Formula; Symmetry; System; Functional; Remark; Result; experimental value
β-LaB5O9; -; -; DFT (r2SCAN); -; "mean phonon frequency (La) 128 cm-1; mean phonon frequency (B) 896 cm-1; mean phonon frequency (O) 574 cm-1"; -
Cu3AsTe2Se2; C2; -; DFT (r2SCAN); -; lowest optical phonon at the zone centre (negative if imaginary) 59.46 cm⁻¹; -
orthorhombic InSbS3; Pnma, #62; V_Sb defect, in the growth that favours it most; r2SCAN+rVV10 with HSE06 band edges; further charges may be stable; "formation energy with Fermi level at valence band top (charge +3) -0.45 eV; formation energy with Fermi level at valence band top (charge +1) 0.47 eV; formation energy with Fermi level at valence band top (charge 0) 2.01 eV; formation energy with Fermi level at valence band top (charge -1) 2.59 eV; formation energy with Fermi level at valence band top (charge -2) 4.10 eV; formation energy with Fermi level at valence band top (charge -3) 4.91 eV"; -
orthorhombic MnHfB4; Cmmm, #65; (2 2 1)-oriented surface; DFT (r2SCAN); -; work function 4.44 eV; -
rhombohedral CuAg2Co2; R3m, #160; -; DFT (r2SCAN); -; magnetic moment 0.76 μB/atom; -
Fm-3m GdSb (100)/P-3m1 Ta2C (0001) interface; -; -; r2SCAN+rVV10; -; "work of separation 2.62 J/m²; shortest distance across 2.77 Å; contact potential -0.96 eV"; -
CrNi6Ir; I4/mmm; -; DFT (r2SCAN); -; mean interband ε2 from 800 to 2500 nm 64; -
tetragonal Mg8Ca; I4/mmm, #139; -; DFT (r2SCAN); -; "absorption of a small sphere in water (400 to 700 nm) 9.1 μm²/μm³; absorption of a small sphere in water (700 to 1350 nm) 1.6 μm²/μm³"; -
cubic Hg3MnSe4; P-43m, #215; spins alternating (001) planes; DFT (PBEsol); -; "largest spin moment on one atom 4.066 μB; energy relative to the ferromagnetic start -49.32 meV per Mn atom"; -
trigonal MnMg2CaH8; P-3m1, #164; -; DFT (r2SCAN); -; "electron mass (in the ab plane) 2.4 m_e; electron mass (along c) 26 m_e"; -
orthorhombic MgYO; Cmce, #64; -; DFT (r2SCAN); -; "permittivity at 633 nm (ε1) -3.2; permittivity at 633 nm (ε2) 4.9"; -
rhombohedral PrRbSe2; R-3m, #166; -; r2SCAN+rVV10; -; volume 32.7 Å³/atom; volume = 32.34 Å³/atom (153 K, diffraction)